Measured properties

[lab-measured] TbCuAs2 (P4/nmm, 8 atoms per cell, 293 K, diffraction): unit cell volume = 150.7 Å³
[lab-measured] Cs2NaInF6 (K2NaCrF6 type, Fm-3m, 40 atoms per cell, Guinier powder X-ray diffraction): unit cell volume = 706.2 Å³
[lab-measured] Pr3TaO7 (Cmcm, 44 atoms per cell, 295 K, high-resolution neutron powder diffraction): unit cell volume = 634 Å³
[lab-measured] Dy2Zn17 (P63/mmc, 38 atoms per cell, diffraction): unit cell volume = 609.6 Å³
[lab-measured] ThTi2O6 (C2/m, 18 atoms per cell, diffraction): unit cell volume = 231.1 Å³
[lab-measured] K (Im-3m, 2 atoms per cell): unit cell volume = 143.1 Å³
[lab-measured] C (Immm, 120 atoms per cell, diffraction): unit cell volume = 1236 Å³
[lab-measured] SrIrO3 (orthorhombic perovskite (GdFeO3-type), Pnma, 20 atoms per cell, powder, diffraction): unit cell volume = 245.1 Å³